Au2SbSe in R-3m | DFT (r2SCAN) | calculated band gap in the presence of spin-orbit coupling: 0.00 eV
Cu2Cd0.5Mg0.5SiSe4 in Pmn2_1, chemically disordered alloy | hybrid DFT (HSE06) | calculated band gap in the presence of spin-orbit coupling: 1.79 eV | calculated band-gap bowing: 0.12 eV
PtSbS in Pca2_1 | DFT (r2SCAN) | calculated band gap in the presence of spin-orbit coupling: 0.00 eV; vs experiment: PtSbS (P213): band gap 0 eV (a metal, no gap)
LiPb2PdO6 in P2_1/c | hybrid DFT (HSE06) | calculated band gap in the presence of spin-orbit coupling: 0.00 eV
TiSnSe4 in C2/m | hybrid DFT (HSE06) | calculated band gap in the presence of spin-orbit coupling: 0.00 eV
Ba5In2Sb in I4/mcm | DFT (r2SCAN) | calculated band gap in the presence of spin-orbit coupling: 0.00 eV
Ni5SnS2 in I4/mmm | r2SCAN+rVV10 | calculated band gap in the presence of spin-orbit coupling: 0.00 eV
Hf3Zr3PtBi2 in P-62m | DFT (r2SCAN) | calculated band gap in the presence of spin-orbit coupling: 0.00 eV
LiRuIrSi in F-43m | DFT (r2SCAN) | calculated band gap in the presence of spin-orbit coupling: 0.00 eV
KPbBi in Imm2 | r2SCAN+rVV10 | calculated band gap in the presence of spin-orbit coupling: 0.00 eV
BiGaAsO6 in P-31c | DFT (r2SCAN) | calculated band gap in the presence of spin-orbit coupling: 0.00 eV
Ca3Ni4Sn4 in I-43m | DFT (r2SCAN) | calculated band gap in the presence of spin-orbit coupling: 0.00 eV
Mg2PtSn in Cmc21 | DFT (r2SCAN) | calculated band gap in the presence of spin-orbit coupling: 0.00 eV
Ba8AuN2 in C2/c | r2SCAN+rVV10 | calculated band gap in the presence of spin-orbit coupling: 0.00 eV
Ba4AgCu3S4F4 in P-42m | hybrid DFT (HSE06) | calculated band gap in the presence of spin-orbit coupling: 2.81 eV | density: 5.53 g/cm^3 | energy relative to competing phases: 10 meV atom⁻¹
Ti2Ta6W in P-3m1 | DFT (r2SCAN) | calculated band gap in the presence of spin-orbit coupling: 0.00 eV
PuSi2 (plutonium disilicide) in P6/mmm | DFT (r2SCAN) | calculated band gap in the presence of spin-orbit coupling: 0.00 eV
Mo3Te4S2 in P3m1 | hybrid DFT (HSE06) | calculated band gap in the presence of spin-orbit coupling: 0.00 eV
RbTlBr2Cl in I4/mcm | hybrid DFT (HSE06) | calculated band gap in the presence of spin-orbit coupling: 0.00 eV
Y6RhIr5 in Cmmm | DFT (r2SCAN) | calculated band gap in the presence of spin-orbit coupling: 0.00 eV
LiPuZrSe4 in Imma | r2SCAN+rVV10 | calculated band gap in the presence of spin-orbit coupling: 0.00 eV
MgPt7As2 in I4/mmm | DFT (r2SCAN) | calculated band gap in the presence of spin-orbit coupling: 0.00 eV
Pt2As in P6_3/mmc | DFT (r2SCAN) | calculated band gap in the presence of spin-orbit coupling: 0.00 eV
Pd4AuSb in C2/m | DFT (r2SCAN) | calculated band gap in the presence of spin-orbit coupling: 0.00 eV